DFT results

Compound; Space group; Case; measured; Functional; Remark; Result
zinc-blende ZnTe; -; under 1.5 GPa pressure; ZnTe (zinc blende, F-43m) at ambient pressure: highest zone-centre phonon 177 cm⁻¹ (single crystal, 300 K, off-resonance Raman); PBEsol; without LO-TO splitting; highest-frequency Γ mode without LO–TO splitting 191 1/cm
PtS2; P-3m1, No. 164; uniaxially strained by +2% along [1-100]; -; PBE+D3(BJ); -; "E(ε) − E(0) 3.748 meV/atom; uniaxial stress (tension positive) 3.554 GPa"
MnBr2; C2/m, No. 12; under 1.5 GPa pressure; MnBr2 (CdI2 type, P-3m1) at ambient pressure: ordered moment 5 μB (for Mn); LDA; -; largest atomic spin magnetic moment 4.671 Bohr magnetons
Cu5TeCl3; R3m, No. 160; -; -; r²SCAN+rVV10; -; "theoretical density 5.22 g/cm³; E_hull (compound itself excluded from the hull) 204 meV/atom; atomization energy per atom 3.25 eV per atom"
TaMoS4; Pm, No. 6; isolated sheet, 1 ML; -; PBE+D3(BJ); -; cleaving energy 0.58 J m-2
Cs3LuCl6; I4/m, No. 87; -; -; HSE06; -; computed band gap 6.32 eV
tetragonal PbTiO3; -; -1.6% equibiaxial strain in (001); unstrained PbTiO3 (P4mm): volume 12.63 Å³/atom (diffraction); LDA; -; V/N 12.2 A^3/atom
S3Cl2; C2, No. 5; -; -; r²SCAN+rVV10; -; total magnetic moment per atom 0.00 Bohr magnetons per atom
WFeAl4; F222, No. 22; transition: Curie; -; PBE linear response, mean field; -; mean-field TC from linear-response exchange parameters 1005 K
NbOI2; C2; -; -; r²SCAN, averaged at 300 K; -; average hole effective mass 2.46 m_e
KClO2; Cmcm, No. 63; -; -; r²SCAN+rVV10; -; total magnetic moment per atom 0.00 Bohr magnetons per atom
NaCl-type LaP; -; under 8 GPa pressure; -; MACE-MPA-0 (machine-learned potential); without LO-TO splitting; highest-frequency Γ mode without LO–TO splitting 214 1/cm
NbMo2; Fmmm; (100) surface, 6.3 Å film; -; LDA; doubtful: it includes the strain energy of another functional's geometry; surface energy γ 3.64 J m-2
BaThO3; Imma, No. 74; -; BaThO3 (perovskite type): density 7.68 g/cm³ (X-ray cell volume); r²SCAN+rVV10; -; "theoretical density 7.64 g/cm³; E_hull (compound itself excluded from the hull) 21 meV/atom; atomization energy per atom 7.10 eV per atom"
HfCuSi2; P4/nmm, No. 129; -; -; r²SCAN+rVV10; -; "ħω_p (largest principal component) 4.84 eV; ħω_p,max − ħω_p,min 1.10 eV"
Hg2Ta2O7; Imma, No. 74; -; -; r2SCAN; -; "optical permittivity ε_opt 6.13; frequency of the lowest-lying optic mode at the zone centre -118 1/cm; max. Gamma-point phonon frequency (incl. LO/TO splitting) 942 1/cm"
LiCuZrS3; Cmcm, No. 63; -; -; HSE06; -; computed direct gap Eg^dir 1.35 eV
ErPaO4; P4/mmm; -; -; r2SCAN; 4f moments left out; total magnetic moment per atom 0.00 Bohr magnetons per atom
CrRuIrO6; P4_2nm, No. 102; -; -; r2SCAN; -; bulk modulus B0 263 GPa
AgAsO3; R-3; -; -; r2SCAN; -; "theoretical density 6.43 g/cm³; E_hull (compound itself excluded from the hull) -19 meV/atom; atomization energy per atom 3.84 eV per atom"
RbCo3H6; C2/m, No. 12; -; -; r2SCAN; -; "theoretical density 4.03 g/cm³; atomization energy per atom 2.98 eV per atom; total DOS at the Fermi energy 0.09 per eV per atom"
Ga2AlNAs2; I-4m2, No. 119; -1% equibiaxial strain in (001); -; PBE; -; computed band gap 0.00 eV
ordered In0.5Ga0.5Sb (11-20) surface; P3m1, No. 156; film thickness 6.7 Å; -; LDA; -; surface electron affinity χ 4.58 eV
YSi2; P6/mmm, No. 191; -; -; r²SCAN+rVV10; -; heat of formation -0.58 eV per atom
TlCuZrTe3; P2_1/m, No. 11; -; -; r2SCAN; -; "optical permittivity ε_opt 13.34; minimum optical vibrational frequency 25 1/cm; max. Gamma-point phonon frequency (incl. LO/TO splitting) 219 1/cm; average Born effective charge of Tl 2.51 e; refractive index for light polarised along the slowest principal axis 4.03"
D022 TiAl3; -; uniaxially strained by +1.6% along [001]; -; PET-MAD-S 1.6 (machine-learned potential); -; lowest zone-centre optic mode frequency (negative when imaginary) 197.2 1/cm
ScPt2Al; Pmma; -; -; r2SCAN; -; heat of formation -1.20 eV per atom
SnTe; Pnma, No. 62; -; -; r²SCAN+rVV10; -; total magnetic moment per atom 0.00 Bohr magnetons per atom
RbSi3As3; P2/m, No. 10; -; -; r2SCAN; -; computed band gap 1.54 eV
Ce2Si3B; P6/mmm, No. 191; -; -; PBE; -; "theoretical density 5.79 g/cm³; E_hull (compound itself excluded from the hull) 33 meV/atom; atomization energy per atom 5.40 eV per atom; total DOS at the Fermi energy 0.94 per eV per atom"
quadruple perovskite LaCu3Fe4O12; -; -; -; PBE; -; "theoretical density 6.27 g/cm³; E_hull (compound itself excluded from the hull) -4 meV/atom; atomization energy per atom 4.92 eV per atom; total DOS at the Fermi energy 0.45 per eV per atom"
antifluorite K2Te; -; -2% equibiaxial strain in (001); -; PET-MAD-S 1.6 (machine-learned potential); -; "E(ε) − E(0) 3.248 meV/atom; mean in-plane normal stress in the tension-positive convention -0.575 GPa"